Calculated properties

Task: estimate the HSE06 result for Rb2NdScSe4 (R-3m) (remark: 4f levels left out).
Answer: calculated smallest direct gap 3.03 eV

Q: What does Boltzmann transport at a constant relaxation time (r2SCAN's bands fitted to HSE06's, with spin-orbit coupling) give for gamma-PdCl2 (temperature: 300, bands: hse06, doping: 19)?
A: The p-type Seebeck coefficient S (10¹⁹ cm⁻³, 300 K, CRTA) is 352 μV/K, the hole conductivity effective mass at room temperature and a carrier concentration of 10¹⁹ cm⁻³ is 1.50 m0, the Nv*K* for 10¹⁹ holes/cm³ at room temperature is 1.0, the power factor S²σ at optimal hole doping at room temperature for a relaxation time of 10 fs is 5.5 μW/(cm K²), the p-type PF_max (best axis, 300 K, τ = 10 fs) is 7.5 μW/(cm K²) and the thermoelectric power factor (PF) anisotropy ratio, best/worst axis, with hole doping optimised for the best axis (T = 300 K) is 2.3.

Q: What does r2SCAN+rVV10 give for TiO2-II?
A: The total magnetic moment per atom is 0.00 μB/atom.

Q: What does HSE06 with spin-orbit coupling give for Pb2SbCl (No. 166)?
A: The HSE06+SOC band gap is 0.00 eV.

Task: estimate the PBE result for EuAuCl (No. 62).
Answer: crystallographic density Dx 8.11 g cm⁻³, ΔE vs. competing phases 178 meV per atom and cohesive energy per atom 3.56 eV/atom

Task: estimate the r2SCAN result for LiLaEuCd (No. 216).
Answer: crystallographic density Dx 5.60 g cm⁻³, ΔE vs. competing phases 27 meV per atom, cohesive energy per atom 2.36 eV/atom and N(EF) 0.88 per eV per atom

Q: What does r2SCAN give for NbW2HSe6 (Cm)?
A: The electron effective mass m* is 0.66 m0.

Task: estimate the LDA result for a sheet of InTe (P-6m2) (2 layers).
Answer: energy of cleavage 0.22 J m⁻²

Q: What does isotropic Eliashberg theory in PBEsol give for AuTl2 (No. 140)?
A: The superconducting Tc within the isotropic approximation to Eliashberg theory is 2.1 K.
As measured, it has a superconducting temperature of 4.2 K (CuAl2 type (C16), metastable, splat cooled).

Q: What does DD-RSH-CAM with spin-orbit coupling give for TlInBr2 (Pmmn)?
A: The calculated Eg^dir − Eg (DD-RSH-CAM) is 0.05 eV.

Q: What does PBEsol give for wurtzite AlN?
A: The calculated electronic band gap is 4.08 eV.
Experimentally, AlN (P63mc) has a band gap of 6.0 eV (hexagonal).

Q: What does PBEsol give for Ti2Tc (I4/mmm)?
A: The total magnetic moment per atom is 0.00 μB/atom.

Task: estimate the PBEsol+D3 result for Bi2Se3 (100) (No. 62) (11.6 Å slab).
Answer: E_vac − E_CBM 4.29 eV

Task: estimate the MACE-MPA-0 (machine-learned potential) result for MnCoF4 (No. 65) (-1.6% strain applied along the [100] axis).
Answer: energy relative to the unstrained structure 1.245 meV per atom and applied uniaxial stress (σ > 0 for tension) -1.892 GPa

Task: estimate the BLYP+D3(BJ) result for hexagonal Na3Sb (P63/mmc).
Answer: enthalpy of formation -0.59 eV/atom
Measurements on it find a formation enthalpy of -212.5 kJ/mol (solution calorimetry in 1 M HCl).

Task: estimate the r2SCAN result for CaAl2Si2O8 (No. 4).
Answer: cell volume per atom 13.2 Å³ per atom
Experimentally, CaAl2Si2O8 (P-1) has a volume of 12.85 Å³/atom (diffraction).

Q: What does PBE give for CsCl-type LuRh (211)?
A: The E_vac − EF is 3.30 eV.

Q: What does PBE+U give for Co2CrBr6 (No. 58)?
A: The maximum local moment m_max is 3.57 Bohr magnetons, the saturation magnetisation μ_0M_s is 0.00 T and the magnetic energy difference ΔE = E_other − EFM (lowest-energy other order) is -26 meV per magnetic atom.

Task: estimate the r2SCAN+rVV10 result for SrPbHf2O6 (No. 44).
Answer: cell volume per atom 13.7 Å³ per atom

Q: What does r2SCAN give for ThZnPN (No. 166)?
A: The cell volume per atom is 18.2 Å³ per atom.

Q: What does at 0 K, r2SCAN give for KBaTaO4 (No. 107)?
A: The maximum rij^S is 10.85 pm/V, the constant-strain EO figure of merit n³r in the most favorable direction is 83.9 pm/V and the maximum clamped EO figure of merit n³r/εr (εr in the field direction) is 4.28 pm/V.

Q: What does PBEsol give for Mg2GeO4 (No. 227)?
A: The hole effective mass (harmonic mean over directions) is 0.891 m0.

Q: What does r2SCAN give for Ca(SCN)2 (No. 113) (gap: HSE06, wavelength: 546, thickness: 500)?
A: The calculated Kane energy at the minimum direct band gap is 0.01 eV.

Task: estimate the PET-OMAD, quasi-harmonic to first order, on a structure that the potential relaxed and DFT didn't result for CaZn (Pm-3m).
Answer: direction-averaged linear CTE at room temperature (MLIP) 20.2 ppm/K, MLIP-predicted mode-averaged Gruneisen parameter at room temperature 1.31, MLIP-predicted isochoric thermal pressure coefficient at room temperature 2.22 MPa/K, MLIP-predicted coefficient of thermal expansion αa at room temperature 20.2 ppm/K, linear thermal expansion coefficient along the b axis at room temperature from a machine-learned potential 20.2 ppm/K and MLIP-predicted c-axis CTE at room temperature 20.2 ppm/K

Q: What does GW (G0W0 from PBE) give for GaAl2P2Sb (No. 8)?
A: The calculated electronic band gap is 1.45 eV.

Task: estimate the r2SCAN result for RhCuZn2 (No. 225).
Answer: calculated electronic band gap 0.00 eV

Task: estimate the r2SCANh result for Li2SnCl6 (No. 162).
Answer: cell volume per atom 21.4 Å³ per atom

Q: What does r2SCAN give for BaSi2S5 (No. 114)?
A: The enthalpy of formation is -1.21 eV/atom.

Q: What does PBEsol+DMFT at 600 K give for Y2CuO4 (I4/mmm) (double counting: following, kelvin: 600)?
A: The magnetic-ion character at the poorer band edge in DMFT, set to 0 if gapless or if a wide band determines the gap is 0.0 %.

Q: What does r2SCAN+rVV10 give for LiLu2CuTe4 (No. 11)?
A: The crystallographic density Dx is 7.19 g cm⁻³, the ΔE vs. competing phases is 28 meV per atom and the cohesive energy per atom is 4.31 eV/atom.

Task: estimate the PBEsol result for 4H-SiC (P63mc).
Answer: frequency of the lowest Γ-point optical mode (negative values denote imaginary frequencies) 188.6 cm-1 and ε∞ (isotropic average) 7.209
In experiments on it, the electronic permittivity is 6.56 (4-layer polytype, in the basal plane, long-wavelength limit of Cauchy fit to measured indices).

Task: estimate the PBEsol result for SrAlSi (P-6m2).
Answer: intrinsic resistivity at 300 K 49.3 micro-ohm cm